- trigonal SrTiV<sub>2</sub>O<sub>8</sub> (space group P-3m1): HSE06 hybrid DFT calculated minimum direct energy gap 3.733 eV
- RbCdInI4Br2 (space group C2), +1.5% biaxial strain in the (001) plane, other dimensions held: DD-RSH-CAM calculated minimum direct energy gap 4.135 eV
- rhombohedral Bi<sub>2</sub>Se<sub>3</sub>, -3% uniaxial strain along [0001]: HSE06+D3(BJ) calculated minimum direct energy gap 0.422 eV; vs measured: unstrained Bi2Se3 (trigonal layered, R-3m): band gap = 0.2 eV (optical measurement)
- tetragonal ZrSiS<sub>4</sub> (space group I4<sub>1</sub>/amd), at 2 GPa: HSE06 hybrid DFT calculated minimum direct energy gap 2.769 eV
- antiperovskite Ca3SnO (space group Pm-3m): HSE06 hybrid DFT calculated minimum direct energy gap 0.437 eV
- hexagonal Ta<sub>3</sub>TeI<sub>7</sub> (space group P6<sub>3</sub>mc): HSE06+D3(BJ) calculated minimum direct energy gap 1.227 eV
- Pb3CdSSe3 (space group Imm2), +2% uniaxial strain along [100], other dimensions held: GGA-PBEsol calculated minimum direct energy gap 1.079 eV
- Tl2SnPbTe3 (space group Cm): optB88-vdW calculated minimum direct energy gap 0.706 eV
- orthorhombic V<sub>2</sub>MoO<sub>8</sub> (space group Cmm2), -2% biaxial strain in the (001) plane: HSE06 hybrid DFT calculated minimum direct energy gap 2.836 eV
- Cd3Hg5O8 (space group P1), at 8 GPa: HSE12s calculated minimum direct energy gap 1.642 eV
- hexagonal Ga<sub>2</sub>Br<sub>3</sub>I<sub>3</sub> (space group P-6), at 3 GPa: rev-vdW-DF2 calculated minimum direct energy gap 1.805 eV
- hexagonal SrTe (space group P6<sub>3</sub>/mmc), at 4.5 GPa: HSE06 hybrid DFT calculated minimum direct energy gap 2.632 eV; vs measured: SrTe (Fm-3m) at ambient pressure: smallest direct gap = 3.6 eV (optical spectroscopy)